PBEsol predicts that ZnGeN₂ [No. 166] (remark: doubtful) has a ⟨ε∞⟩ of 8.642, a lattice thermal conductivity (κxx + κyy + κzz)/3 at 300 K of 5.946 W/m·K, a κph(300 K) perpendicular to the c axis of 7.041 W/m·K, a c-axis component of the lattice thermal conductivity tensor at 300 K of 3.755 W/m·K, a Tr(κL)/3 at 300 K with zero isotopic mass variance of 6.035 W/m·K and a polarization-averaged long-wavelength refractive index of 2.940. As measured, ZnGeN2 (alloy, P63mc) has a refractive index of 2.35 (film, at 632.8 nm, rutile prism coupling).
r2SCAN predicts that intermetallic Li₂IrGa [No. 216] has a ρ of 8.74 g/cc, a decomposition energy ΔEd (compound minus competing phases) of -8 meV per atom, an atomization energy per atom of 3.73 eV atom⁻¹ and a N(EF) of 0.27 per eV per atom.
PBE+D3(BJ) gives a sheet of BiSbSe2Te (+2% uniaxial strain along a shortest lattice vector) a strain energy Es of 1.943 meV per atom and a uniaxial membrane stress (negative in compression) of 1.105 N/m.
PBEsol gives antifluorite Na₂Se an electron effective mass of 0.23 m0.
PBE predicts that La7Pt9Bi2 [Cmmm] has a heat of formation of -1.1 eV atom⁻¹.
r2SCAN gives EuAl₂H₈ (europium aluminum hydride) [No. 12] a heat of formation of -0.2 eV atom⁻¹.
LDA predicts that SnSi2O6 [C222] has a theoretical smallest valence-to-conduction band gap at the same k-point of 3.033 eV.
linear response in r²SCAN gives MoAlB MAB phase [No. 63] a dimensionless e-ph coupling constant of 0.22.
PET-OMAD, anharmonic (SCPH), at 300 K (on a structure that the potential relaxed and DFT didn't) predicts that K2CdF4 [I4/mmm] (temperature: 300) has a volume at 300 K from SCPH with a machine-learned potential of 18.59 Å³ per atom.
r2SCAN predicts that Pt₂PdSi (platinum palladium silicide) [No. 140] has a ρ of 14.86 g/cc, a decomposition energy ΔEd (compound minus competing phases) of 80 meV per atom, an atomization energy per atom of 5.55 eV atom⁻¹ and a N(EF) of 0.19 per eV per atom.
G₀W₀@r²SCAN, before the exciton gives Ba₂GaSbO₆ [No. 225] a theoretical fundamental gap from G0W0 without electron–hole interaction of 2.56 eV.
r²SCAN+U gives CoV₂O₄ (cobalt vanadium oxide) [No. 141] (species: O2) an energy liberated on incorporation of O₂ of 4.02 eV per molecule and a first-step O₂ uptake by mass of 6.3 %.
PBE gives CrFeB₈ (chromium iron boride) [No. 4] a net magnetization of 0.0 Bohr magnetons per atom.
PBEsol predicts that AlB2-type YB₂ (-3.6% (0001) biaxial strain, out-of-plane dimension fixed) has a basal-plane ρλ of 8.709 10⁻¹⁶ Ω m², an out-of-plane (c-axis) ρλ product of 13.69 10⁻¹⁶ Ω m², a strain energy Es of 44.30 meV per atom and an avg. in-plane stress (+ = tension) of -17.66 GPa.
PBE gives substitutional N on the O site (NO) (next to 3 Cd and 1 Zn) in CdZnO₂ (cadmium zinc oxide) [No. 160] (substituted fraction x = 1/14) a cell spin magnetic moment of 1.074 Bohr magnetons and a max. atomic spin moment ms of 0.415 Bohr magnetons.
r2SCAN gives Ra₄Cu₃TeO₁₂ [No. 12] a heat of formation of -1.7 eV atom⁻¹.